According to HSE06 hybrid DFT, Cd2Hg2Zn3Te7 (R3m, rhombohedral) has a frequency of the lowest Γ-point optical mode (negative values denote imaginary frequencies) of 16.44 cm^-1.
At the HSE06 hybrid DFT level, the point defect V_Cd in ordered Mg0.5Cd0.5O (R-3m, rhombohedral) (remark: further charges may be stable) shows a (+2/-2) CTL above the VBM of 0.68 eV and a (+2/-2) CTL below the CBM of 2.25 eV.
According to r2SCAN meta-GGA, Ca2RhAg (P4/mmm, tetragonal) has an average interband ε₂ between 800 and 2500 nm of 45.
At the r2SCAN meta-GGA level, orthorhombic Ag2SO4 (Fddd) shows a cell volume per atom of 13.7 Å3/atom. When Ag2SO4 (Fddd) is measured, the volume is 13.40 Å³/atom (diffraction).
At the r²SCAN with HSE06 band edges level, the point defect Mg_Li in Na3As-type Li3P (site 4f at 1/3 2/3 0.58, in the growth that favours it most) shows a defect formation energy E^f for a mid-gap Fermi level of -0.26 eV.
According to PBEsol with spin–orbit coupling, PtSi (Cmcm, orthorhombic) has a phonon cutoff energy of 55 meV.
According to r2SCAN meta-GGA, the 121Sb Mössbauer spectrum of Sc3CSb (Cmmm) has a δIS (Sb, rel. to InSb) of 1.57 mm/s, a nuclear quadrupole coupling constant of antimony of -0.95 mm/s, a zz component of the Sb electric-field-gradient tensor in its principal axis system of 2.16 ×10²¹ V/m² and an EFG asymmetry parameter η at the Sb site of 0.59.
At the r2SCAN meta-GGA level, Zr15NbO32 (P1, triclinic) shows a shear modulus G of 91 GPa and a modulus of elasticity of 237 GPa.
According to r2SCAN meta-GGA, Ba2Mg5Zn12 (R-3m, rhombohedral) has an electron population outside the atomic regions per formula unit of 0.04.
At the r²SCAN+rVV10 level, C4H4N4O (P2_1/c, monoclinic) shows a number of 2p electrons per nitrogen atom in filled states of 3.1 and an occupied N 2p band centre relative to the VBM of -3.96 eV.
According to DFT (PBEsol), ordered Hf0.5Zr0.5O2 (Pmn2_1, orthorhombic) (-1.5% uniaxial strain along [100]) (remark: without LO-TO splitting) has a highest Γ-point phonon frequency of 688 cm^-1.
According to r²SCAN+rVV10, the ZnSiO3(100)/ZnTiO3(0001) interface has an ideal work of separation (W_sep) of 2.12 J/m2 and a shortest interatomic distance across the interface of 1.91 angstrom.